Q: What does HSE06 give for BaSrBiSbO6 in P-1?
A: The theoretical minimum vertical gap between the valence and conduction bands is 3.88 eV, the theoretical E_gap with SO coupling is 2.56 eV and the theoretical direct band gap with SOC is 3.11 eV.

Q: What does HSE06 give for K₂SrUTe₄ (potassium strontium uranium telluride) in P2/m, #10?
A: The theoretical minimum vertical gap between the valence and conduction bands is 1.83 eV.

Q: What does HSE06+D3 give for BaSi2O5 in Pnma?
A: The theoretical minimum vertical gap between the valence and conduction bands is 6.89 eV.

Task: estimate the r²SCAN result for Bi₂Cu₂O₂SSe in P4mm, #99.
Answer: theoretical minimum vertical gap between the valence and conduction bands 0.77 eV and theoretical E_gap with SO coupling 0.30 eV
In the lab, BiCuOS0.5Se0.5 (alloy, P4/nmm) shows a band gap of 0.89 eV (infrared diffuse reflectance).

Q: What does HSE06 give for BaOSeZn in P3m1, #156?
A: The theoretical minimum vertical gap between the valence and conduction bands is 2.95 eV, the theoretical E_gap with SO coupling is 2.82 eV and the theoretical direct band gap with SOC is 2.82 eV.

Task: estimate the HSE06 result for Ca₃InP₃ (calcium indium phosphide) in Pnma, #62.
Answer: theoretical minimum vertical gap between the valence and conduction bands 1.67 eV and theoretical E_gap with SO coupling 1.67 eV

Task: estimate the HSE06 result for LiEuCu₂F₈ (lithium europium copper fluoride) in I422, #97.
Answer: theoretical minimum vertical gap between the valence and conduction bands 4.16 eV

Task: estimate the HSE06 result for Ca3SnTe4 in P4/mmm.
Answer: theoretical minimum vertical gap between the valence and conduction bands 0.97 eV, theoretical E_gap with SO coupling 0.84 eV and theoretical direct band gap with SOC 0.84 eV

Task: estimate the HSE06 result for ClGeH₃ in Cmc2₁, #36.
Answer: theoretical minimum vertical gap between the valence and conduction bands 6.11 eV and theoretical E_gap with SO coupling 5.97 eV

Q: What does HSE06 give for LiBeSb (lithium beryllium antimonide) in P6₃mc, #186?
A: The theoretical minimum vertical gap between the valence and conduction bands is 1.77 eV, the theoretical E_gap with SO coupling is 1.13 eV and the theoretical direct band gap with SOC is 1.56 eV.

Q: What does GW (G0W0 from r2SCAN) give for 2H-WS2 in P63/mmc?
A: The theoretical minimum vertical gap between the valence and conduction bands is 2.31 eV, the QP weight at the VBM is 0.76, the Z factor at the conduction band edge is 0.77, the theoretical E_gap with SO coupling is 1.59 eV and the theoretical direct band gap with SOC is 2.05 eV.
In the lab, WS2 (P63/mmc) shows a smallest direct gap of 1.97 eV (roughly, as the A exciton's energy, at an unstated temperature, by spectroscopic ellipsometry, on exfoliated multilayer flakes) and a band gap of 1.35 eV (2H, single crystal, 300 K, indirect, optical absorption).

Task: estimate the HSE06 result for Ag₃KSeTe in C2/m, #12.
Answer: theoretical minimum vertical gap between the valence and conduction bands 0.82 eV

Q: What does HSE06 give for UC5O6N2H2 in C2/c?
A: The theoretical minimum vertical gap between the valence and conduction bands is 3.61 eV.

Task: estimate the HSE06 result for K₃GdI₆ (potassium gadolinium iodide) in C2, #5.
Answer: theoretical minimum vertical gap between the valence and conduction bands 4.37 eV and theoretical E_gap with SO coupling 3.81 eV

Task: estimate the HSE06 result for C₅H₁₂ClNO in P2₁/c, #14.
Answer: theoretical minimum vertical gap between the valence and conduction bands 5.93 eV and theoretical E_gap with SO coupling 5.93 eV

Task: estimate the HSE06 result for B₂Ni₃O₆ in Pnnm, #58.
Answer: theoretical minimum vertical gap between the valence and conduction bands 4.99 eV

Task: estimate the HSE06 result for GaMo₄Se₈ (gallium molybdenum selenide) in Imm2, #44.
Answer: theoretical minimum vertical gap between the valence and conduction bands 0.90 eV

Q: What does r²SCAN give for Li3AlF6 in Pna21?
A: The theoretical minimum vertical gap between the valence and conduction bands is 9.29 eV.

Q: What does HSE06 give for MgMn₂O₄ (magnesium manganese oxide) in P2₁, #4?
A: The theoretical minimum vertical gap between the valence and conduction bands is 2.82 eV.

Q: What does r²SCAN give for Sr2LaSbO6 in Fm-3m?
A: The theoretical minimum vertical gap between the valence and conduction bands is 4.29 eV and the theoretical E_gap with SO coupling is 4.29 eV.

Q: What does r2SCAN+rVV10 give for Cs₂Pt₃NpS₆ (cesium platinum neptunium sulfide) in Fmmm, #69?
A: The theoretical minimum vertical gap between the valence and conduction bands is 1.09 eV and the theoretical E_gap with SO coupling is 0.97 eV.

Task: estimate the HSE06 result for Ga₄Sb₂SeSn in I4̄2m, #121.
Answer: theoretical minimum vertical gap between the valence and conduction bands 0.67 eV, theoretical E_gap with SO coupling 0.53 eV and theoretical direct band gap with SOC 0.53 eV

Task: estimate the HSE06 result for C₁₅H₁₆Cl₂N₂Pd in P1̄, #2.
Answer: theoretical minimum vertical gap between the valence and conduction bands 2.79 eV and theoretical E_gap with SO coupling 2.74 eV

Task: estimate the r2SCAN+rVV10 result for I₅PSr₄ in C2/m, #12.
Answer: theoretical minimum vertical gap between the valence and conduction bands 2.33 eV and theoretical E_gap with SO coupling 2.29 eV